Simulation summary

r2SCAN run on SrWON2 (P1) finished: E_above_hull = 13 meV atom⁻¹, cohesive energy = 6.03 eV per atom, density = 8.14 g/cm3, ΔE_f with SOC = -1.579 eV per atom
r2SCAN+rVV10 run on KGdAuSe3 (Cmcm) finished: magnitude of the Gd quadrupole coupling constant = 175 MHz, highest ν_NQR(Gd) = 90.2 MHz
LDA run on hexagonal-diamond germanium finished: volume per atom = 22.7 Å³/atom; vs expt.: Ge (Fd-3m): volume = 22.63 Å³/atom (diffraction)
r2SCAN+rVV10 run on In2GeTe4 (P-1) finished: volume per atom = 33.0 Å³/atom
r2SCAN with spin–orbit coupling run on Zr₃PbO₇ (No. 11), holes finished: 900 K Seebeck coefficient when doped to 1e+18 carriers per cubic centimeter = 744 uV/K, 900 K Seebeck coefficient when doped to 1e+19 carriers per cubic centimeter = 545 uV/K, 900 K Seebeck coefficient when doped to 1e+20 carriers per cubic centimeter = 347 uV/K, 900 K Seebeck coefficient when doped to 1e+21 carriers per cubic centimeter = 147 uV/K
r2SCAN run on CuMgSe₂O₈ (No. 14), T = 600 K finished: phonon thermal conductivity in the a direction inside one 100 nm grain = 1.9 W m⁻¹ K⁻¹, lattice contribution to the thermal conductivity along b within one grain of size 100 nm = 2.0 W m⁻¹ K⁻¹, phonon thermal conductivity in the c direction inside one 100 nm grain = 2.2 W m⁻¹ K⁻¹
r2SCAN+U and HSE06 run on V₂HfO₆ (No. 12) finished: strongest infrared line wavenumber = 845 cm^-1, intensity of the strongest infrared line = 3760 km/mol, IR intensity summed over all modes = 11496 km/mol, maximum polar LO phonon wavenumber = 1060 cm^-1
r2SCAN run on NaCl₂F₈ (No. 15) finished: average Bader charge of Na = 0.92 e, average Bader charge of Cl = 1.43 e, average Bader charge of F = -0.47 e
r2SCAN run on Y2Rh2Cu15 (R-3m) finished: average Bader charge of Y = 1.77 e, average Bader charge of Rh = -0.50 e, average Bader charge of Cu = -0.17 e
HSE06 run on o-hafnium(IV) oxide (No. 29), Si replacing Hf (Si_Hf) finished: 0–0 transition energy for hole capture starting from charge state -1 = 4.85 eV, relaxation energy E_rel (hole capture, initial charge -1) = 2.22 eV, ⟨ħω⟩ (h⁺ capture, initial q = -1) = 50 meV, Huang–Rhys factor S (lower bound, hole capture, q = -1) = 44.9, classical NMP hole-capture barrier (initial charge state -1) = 0.78 eV, emission maximum assuming radiative hole capture by a center of charge -1 = 2.63 eV
PET-OMat-S (machine-learned potential) run on Mo5RuAgAl (Pmm2) finished: bulk elastic modulus = 209 GPa
r2SCAN+U+rVV10 run on PtMn₃O₈ (No. 166) finished: electron DOS effective mass = 2.4 m_0, conduction band effective density of states N_c at 300 K = 9.5e+19 cm⁻³, energy of the next same-spin conduction band above the lowest conduction band = 0.17 eV, energy offset to the CBM of the other spin channel = 0.78 eV, m_h = 2.5 m_0, hole DOS effective mass = 3.9 m_0
PET-OMAD-S (machine-learned potential) run on roquesite (copper indium disulfide) finished: volume per atom = 20.8 Å³/atom; vs expt.: volume = 21.20 Å³/atom (diffraction)
DD-r2SCANH+SOC run on RbCa2Cl5 (Immm), +2.4% shear strain between [010] and [100] finished: computed energy gap = 8.07 eV
rVV10 run on Sn₃Se₂I₂ (No. 12), cell parameters taken from Sn₃S₂I₂ (remark: without LO-TO splitting) finished: highest Γ-point phonon frequency = 155 cm^-1
HSE06 run on CrB-type zirconium monosilicide, ε_biax = +3% in the (010) plane finished: near-Fermi-level density of states (DOS, window half-width ≈ 0.2 eV) = 0.249 states/eV per atom, strain energy = 32.55 meV atom⁻¹, half-trace of the in-plane stress tensor (compression negative) = 9.262 GPa
r2SCAN run on 1:2 ordered perovskite barium magnesium tantalum oxide finished: modulus of rigidity = 90.5 GPa, modulus of elasticity = 225 GPa, lateral contraction ratio ν = 0.24, density = 7.61 g/cm3, bulk modulus −V(∂P/∂V) = 146 GPa, Ranganathan–Ostoja-Starzewski anisotropy index = 0.15; vs expt.: density = 7.637 g/cm³ (perovskite, theoretical density from lattice constants)
r2SCAN+DMFT at 600 K with a fixed double counting, paramagnetic run on Pd₃CoFeGe₃ (No. 162), double counting: fixed, bands: r2scan, kelvin: 600 finished: PM-state E_gap (DMFT) = 0.0 eV, largest long-lived local moment along one axis in paramagnetic DMFT = 1.67 Bohr magnetons, highest DMFT-calculated instantaneous local moment along the quantization axis = 2.18 Bohr magnetons
r2SCAN run on (112̄0) ZnMgO₂ surface (No. 156), ZnMgO2 termination above ZnMgO2, from the bulk band edges finished: VBM depth below vacuum = 5.60 eV
r2SCAN run on Au₂Pd₇Ba₃ (No. 166) finished: CIELAB lightness L* = 77, CIELAB a* (+ red, − green) = 2, yellowness (b*) = 1, chroma C* = 2
r2SCAN+rVV10 run on tetragonal copper dialuminide (101) with a monoclinic zirconium tritelluride (001) overlayer, fit 2 finished: interfacial work of separation = 0.839 J m⁻², shortest interatomic distance across the interface = 2.64 Å, work function of the film minus that of the substrate = 0.296 eV
PBEsol run on SnCuRhZr (No. 216) finished: bulk elastic modulus = 165 GPa
r2SCAN run on BeSiP2 (I-42d), (110) surface finished: VBM depth below vacuum = 5.84 eV
r2SCAN+rVV10 run on SrSn6Bi2 (C2/m) finished: principal component of the electric field gradient at the strontium site = 4.19 ×10²¹ V/m², EFG asymmetry parameter η at the Sr site = 0.32, magnitude of the Sr quadrupole coupling constant = 30.9 MHz, highest ν_NQR(Sr) = 5.11 MHz, principal component of the electric field gradient at the bismuth site = -31.3 ×10²¹ V/m², EFG asymmetry parameter η at the Bi site = 0.72
r2SCAN run on BaMn₂P₄O₁₄ (No. 2), Mn 2p core level, reference: ferromagnetic MnP, in space group 62 finished: initial-state contribution to the core-level shift = -0.20 eV
SOGGA run on ScPtNiSn (F-43m), (110) surface, 4.5 Å film (remark: doubtful: it includes the strain energy of another functional's geometry) finished: surface energy γ = 1.36 J m⁻²
r2SCAN run on Y₆GeSi₂S₃ (No. 12) finished: ⟨V_Bader⟩(Y) = 15.8 Å³, ⟨V_Bader⟩(Ge) = 33.2 Å³, ⟨V_Bader⟩(Si) = 33.1 Å³, ⟨V_Bader⟩(S) = 29.1 Å³
r2SCAN run on Ti3Au2In (P4/mmm) finished: unsigned on-site spin magnetic moment (Ti, w/ SOC) = 0.84 Bohr magnetons
r2SCAN run on Ru₂Ti₃Hf (No. 123) finished: abs. cross section per particle volume (small sphere in water, 400–700 nm) = 9.2 μm²/μm³, abs. cross section per particle volume (small sphere in water, 700–1350 nm) = 3.6 μm²/μm³
r2SCAN run on GaZnTi₄N₂ (No. 187) finished: real part of the dielectric constant at a wavelength of 633 nm = 1.4, imaginary part of the dielectric function at 633 nm = 19
HSE06 run on TiZr₂Te₆ (No. 12) finished: computed fundamental gap including spin–orbit effects = 0.00 eV
N12-SX run on Sc2PTe2, Cl substituting for Te in a sheet, 12.5% Cl finished: near-Fermi-level density of states (DOS, window half-width ≈ 0.4 eV) = 0.299 states/eV per atom